| Formula | Space group | System | experiment | Functional | Result |
|---|---|---|---|---|---|
| zinc-blende beryllium telluride | - | (001) plane strained biaxially by +1.5% | unstrained BeTe (F-43m): electronic permittivity = 6.9, refractive index = 2.65 (at 589 nm) | GGA-PBEsol | orientationally averaged electronic relative permittivity εr,∞ 7.515; lattice thermal conductivity (κxx + κyy + κzz)/3 at 300 K 78.73 W/m·K; in-plane (⊥ c) lattice thermal conductivity at 300 K 79.30 W/m·K; c-axis κ_lat at 300 K 77.58 W/m·K; average lattice thermal conductivity of the isotopically pure crystal at 300 K 160.1 W/m·K; directionally averaged long-wavelength refractive index 2.741 |
| ordered Si0.5Ge0.5 | P-6m2, hexagonal | (0001) plane strained biaxially by +3.6% | - | GGA-PBEsol | elastic constant C44 41.57 GPa; E_strained − E_unstrained 31.34 meV atom⁻¹; average in-plane stress (σxx + σyy)/2 (tensile > 0) 6.081 GPa; Poisson's ratio (Voigt–Reuss–Hill average) 0.176; polycrystalline longitudinal elastic wave velocity vl 5.862 km s⁻¹; transverse wave speed cT in a polycrystalline solid 3.676 km s⁻¹ |
| SnCa | Cmcm, orthorhombic | - | - | GGA-PBEsol | volume 29.3 Å^3/atom |
| Co5O8 | F-43m, cubic | - | - | GGA-PBE | ΔEf -0.98 eV per atom |